DFT results

Within r2SCAN, N1 Ti3 Zr3 (space group Fd3̄m) is found to have an energy above hull (E_hull) of 106 meV atom⁻¹, a cohesive energy of 5.66 eV/atom, a Fermi-level density of states of 0.77 per eV per atom, a bare Sommerfeld coefficient of 12.67 mJ/(mol K²) and a ρ of 5.83 g/cm^3. O8 V1 W3 (space group Pmmn) was studied in PBEsol+DMFT, where its Sommerfeld parameter γ equals 17.46 mJ/(mol K²). Within PBEsol+DMFT, Al6 Co1 Ni1 Ta4 (space group P2/m) is found to have a Sommerfeld parameter γ of 20.22 mJ/(mol K²). As measured, Sr (Fm-3m) has a linear thermal expansion coefficient of 23 10⁻⁶/K, a Grüneisen parameter of 0.9 and a standard entropy of 54.4 J/(mol K) (298 K). As measured, Sr (fcc, Fm-3m) has a linear thermal expansion coefficient of 22.5 10⁻⁶/K (293 K) and a heat capacity of 26.8 J/(mol K) (293 K). Within PBEsol, hcp strontium (Sr) is found to have a softest optical mode frequency at q = 0 (negative if unstable) of 41.40 cm^-1, a directionally averaged linear coefficient of thermal expansion (CTE) at 300 K of 22.19 10⁻⁶/K, a linear thermal expansion coefficient perpendicular to the c axis at 300 K of 22.04 10⁻⁶/K, a mode-averaged Grüneisen parameter at T = 300 K of 0.982, a heat capacity at constant pressure (300 K) of 26.17 J/(mol K) and a standard entropy at 298.15 K of 54.65 J/(mol K). Within PBEsol+DMFT, Ag1 Pd2 Sn4 (space group R3̄m) is found to have a Sommerfeld parameter γ of 6.097 mJ/(mol K²). Within PBEsol+DMFT, Ag1 Co2 Cu1 (space group R3̄m) is found to have a Sommerfeld parameter γ of 119.76 mJ/(mol K²). Measurements on PbCl2 (Pnma) at ambient pressure find a linear thermal expansion coefficient of 31 10⁻⁶/K (293 to 393 K), a heat capacity of 77.1 J/(mol K) (298 K) and a standard entropy of 136 J/(mol K) (298.15 K, evaluated compilation). Within r2SCAN, orthorhombic plumbous chloride (PbCl2) (at 2 GPa) is found to have a softest optical mode frequency at q = 0 (negative if unstable) of 26.71 cm^-1, a directionally averaged linear coefficient of thermal expansion (CTE) at 300 K of 19.75 10⁻⁶/K, a mode-averaged Grüneisen parameter at T = 300 K of 1.539, a heat capacity at constant pressure (300 K) of 74.22 J/(mol K) and a standard entropy at 298.15 K of 128.37 J/(mol K). In1 Ni2 Pd1 (space group P4/mmm) (-1% biaxial strain in the (001) plane) was studied in PBEsol+DMFT, where its Sommerfeld parameter γ equals 28.272 mJ/(mol K²). Ag4 Ni1 Sc5 (space group P4/mmm) was studied in r2SCAN, where its energy above hull (E_hull) equals 11 meV atom⁻¹, its cohesive energy equals 3.92 eV/atom, its Fermi-level density of states equals 0.70 per eV per atom, its bare Sommerfeld coefficient equals 16.6 mJ/(mol K²) and its ρ equals 6.24 g/cm^3. A (101) thin film of Cu2 V1 (about 10 Å thick ({331} on the underlying cubic axes), with Ag for the outermost Cu) was studied in PBEsol+DMFT, where its Sommerfeld parameter γ equals 11.898 mJ/(mol K²). Within r2SCAN, antiperovskite Fe₃SnN is found to have an energy above hull (E_hull) of 152 meV atom⁻¹, a cohesive energy of 4.33 eV/atom, a Fermi-level density of states of 0.58 per eV per atom, a bare Sommerfeld coefficient of 6.80 mJ/(mol K²), a ρ of 8.32 g/cm^3 and a SOC-corrected formation energy of 0.079 eV/atom. Within r2SCAN+rVV10, Rh2 Ta1 Te6 (space group C2/m) is found to have an energy above hull (E_hull) of 79 meV atom⁻¹, a cohesive energy of 4.29 eV/atom, a Fermi-level density of states of 0.41 per eV per atom, a bare Sommerfeld coefficient of 8.73 mJ/(mol K²), a ρ of 8.45 g/cm^3 and a SOC-corrected formation energy of -0.391 eV/atom.